{"compound": "Sr2Be3O5", "space_group": "P-6", "system": "no spin", "method": "r2SCAN meta-GGA", "volume [Å³/atom]": 12.4}
{"compound": "rock-salt AgCl", "method": "PET-OMAD-S (machine-learned potential)", "volume [Å³/atom]": 20.2, "experimental value": "volume 21.33 Å³/atom (diffraction)"}
{"compound": "SrRh₄P₁₂", "space_group": "Im3̄", "method": "DFT (PBE)", "volume [Å³/atom]": 15.8}
{"compound": "Ta₂H", "space_group": "P4₂/mmc", "method": "r2SCAN meta-GGA", "volume [Å³/atom]": 13.1}
{"compound": "LiFe₃O₆", "space_group": "R3", "method": "r2SCAN meta-GGA", "volume [Å³/atom]": 9.4}
{"compound": "B3 AlAs", "method": "GFN1-xTB (tight binding)", "volume [Å³/atom]": 21.7, "experimental value": "volume 22.67 Å³/atom (diffraction)"}
{"compound": "(H₃O)HS₂O₃Cl₄", "space_group": "P2₁", "method": "r2SCAN+D4", "volume [Å³/atom]": 18.6}
{"compound": "H2O", "space_group": "I41/amd", "method": "r2SCAN+rVV10", "volume [Å³/atom]": 6.1, "experimental value": "volume 6.20 Å³/atom (diffraction)"}
{"compound": "CaMn₂F₆", "space_group": "Pmn2₁", "method": "r2SCAN+U", "volume [Å³/atom]": 14.3}
{"compound": "SrAl₂Si₂", "space_group": "P3̄m1", "method": "DFT (PBEsol)", "volume [Å³/atom]": 22.1}
{"compound": "face-centered cubic Al", "method": "MS2", "volume [Å³/atom]": 16.2, "experimental value": "volume 16.41 Å³/atom (diffraction)"}
{"compound": "pyrargyrite Ag₃SbS₃", "method": "r2SCAN+rVV10", "volume [Å³/atom]": 21.9, "experimental value": "volume 21.91 Å³/atom (diffraction)"}
{"compound": "Nb₆SiB₂", "space_group": "P6̄2m", "method": "DFT (PBE)", "volume [Å³/atom]": 15.0}
{"compound": "K₈Cu₃O₈", "space_group": "C2/m", "method": "r2SCAN meta-GGA", "volume [Å³/atom]": 15.9}
{"compound": "LiCaFeN₂", "space_group": "P2₁/c", "method": "r2SCAN meta-GGA", "volume [Å³/atom]": 11.5}
{"compound": "ThRhSi3", "space_group": "I4mm", "method": "r2SCAN meta-GGA", "volume [Å³/atom]": 17.6}
{"compound": "BeCN₂", "space_group": "Cm", "method": "r2SCAN+rVV10", "volume [Å³/atom]": 9.0}
{"compound": "Ti₅B₄S₃", "space_group": "P6̄m2", "method": "DFT (PBE)", "volume [Å³/atom]": 11.5}
{"compound": "RaBaNi₂O₆", "space_group": "P6̄m2", "method": "r2SCAN meta-GGA", "volume [Å³/atom]": 13.6}
{"compound": "vacancy-ordered double perovskite Cs2TeCl6", "space_group": "Fm-3m", "method": "HSEsol", "volume [Å³/atom]": 32.0, "experimental value": "volume 31.69 Å³/atom (diffraction)"}
{"compound": "LiMnF₃", "space_group": "P6₃22", "method": "r2SCAN+U", "volume [Å³/atom]": 10.8}
{"compound": "CuAlTeSe", "space_group": "Pnma", "method": "DFT (PBE)", "volume [Å³/atom]": 28.2}
{"compound": "HfSiTe", "space_group": "P4/nmm", "method": "DFT (PBEsol)", "volume [Å³/atom]": 21.1, "experimental value": "volume 21.84 Å³/atom (diffraction)"}
{"compound": "K₂VCl₆", "space_group": "I4/mmm", "method": "r2SCAN+U", "volume [Å³/atom]": 25.9}